First-principles data

Mg2InPN4 (Pmn21)
functional: GGA-PBEsol
computed minimum direct band gap: 1.863 eV

boron nitride (Fmm2), -2% biaxial strain in the (010) plane
functional: DD-PBE0
computed minimum direct band gap: 6.801 eV
experiment: BN (hexagonal (layered), P63/mmc): smallest direct gap = 6.42 eV (film, 300 K, photocurrent excitation spectroscopy)

In2Al3AsP4 (R3m), +0.8% biaxial strain in the (0001) plane
functional: WC
computed minimum direct band gap: 1.210 eV

LiSrAs (P4/nmm), on the lattice of LiSrP
functional: GAM
computed minimum direct band gap: 0.507 eV

MgHg4SeTe4 (Imm2)
functional: B3PW91
computed minimum direct band gap: 0.528 eV

BaGe3Te4 (Pm)
functional: B3LYP
computed minimum direct band gap: 1.441 eV

Ba3W2O9 (R-3m), at 1.5 GPa
functional: r²SCAN
computed minimum direct band gap: 3.153 eV

RbTaP2O8 (C2/m), +1.5% uniaxial strain along [001], other dimensions held
functional: EV93
computed minimum direct band gap: 3.791 eV

ScIn2N3 (P-3m1), -1.5% biaxial strain in the (0001) plane
functional: GGA-PBEsol
computed minimum direct band gap: 1.218 eV

ZnCdSe4 (P21/c), +2.25% shear strain between [001] and [010]
functional: mBJ
computed minimum direct band gap: 1.844 eV

Mg2PbO4 (Fd-3m)
functional: WC
computed minimum direct band gap: 0.653 eV

Cu2GeS3 (Cmc21)
functional: HISS
computed minimum direct band gap: 1.995 eV
experiment: Cu2GeS3 (Cc): band gap = 1.59 eV (exciton photoluminescence)

InAl4PSb4 (I-4), (100) surface, 9.6 Å film
functional: HSE12
computed minimum direct band gap: 1.271 eV

Ga6Se5S (P3m1)
functional: N12-SX
computed minimum direct band gap: 1.974 eV

Rb2LiIrH6 (P-3m1)
functional: HSE
computed minimum direct band gap: 4.784 eV

stannite Cu2CdGeTe4, +1.5% shear strain between [110] and [001]
functional: r²SCAN
remark: doubtful: the gap is so narrow that the bands may be crossed or inverted
computed minimum direct band gap: 0.135 eV

Sr2GeO2S2 (C2/m)
functional: TASK
computed minimum direct band gap: 3.308 eV

BeCdZn2Se4 (R3m), on the lattice of BeCdZn2S4
functional: r²SCAN+D3(BJ)-ATM+SOC
computed minimum direct band gap: 1.903 eV

Li2AgBiBr6 (R3), on the lattice of Li2AgBiCl6
functional: DD-RSH-CAM+SOC
computed minimum direct band gap: 3.667 eV

Ga2AlNP2 (I-4m2)
functional: HSE
computed minimum direct band gap: 1.528 eV

La6MoO12 (R-3)
functional: HSE
computed minimum direct band gap: 3.932 eV
hole conductivity effective mass (directional harmonic mean): 2.617 m_0

Rb2NaInI4 (P2/m), +0.75% biaxial strain in the (100) plane
functional: r²SCAN
computed minimum direct band gap: 3.230 eV

LiTaS3 (Pnma)
functional: GW (G₀W₀@r²SCAN)
computed minimum direct band gap: 1.344 eV

Rb2NaLiTe2 (P-4m2)
functional: DD-r²SCANH
computed minimum direct band gap: 3.935 eV

HfZrN2O (I4mm), at 6 GPa
functional: HSE
computed minimum direct band gap: 3.264 eV

aluminum sulfide (P3m1), on the lattice of Al2Se3
functional: DD-RSH-CAM
computed minimum direct band gap: 3.927 eV
experiment: unstrained Al2S3 (P61): band gap = 4.1 eV

KNaTl2Br4 (P2/m)
functional: HSE
computed minimum direct band gap: 3.896 eV

Mg4ZnCdS6 (C2/m), at 10 GPa
functional: DD-RSH-CAM
computed minimum direct band gap: 3.368 eV

β-silicon nitride, +1% uniaxial strain along [0001]
functional: SG4
computed minimum direct band gap: 4.257 eV
experiment: unstrained Si3N4 (c (cubic), Fd-3m): band gap = 4.8 eV

BaHfBi2O8 (C2/m)
functional: HISS
computed minimum direct band gap: 2.771 eV

La2O2Se (P-3m1), at 1 GPa
functional: HSEsol
computed minimum direct band gap: 3.564 eV

C6Cl2N4S2 (P21/c), at 6 GPa
functional: HSE06+D3
computed minimum direct band gap: 1.756 eV
hole conductivity effective mass (directional harmonic mean): 2.172 m_0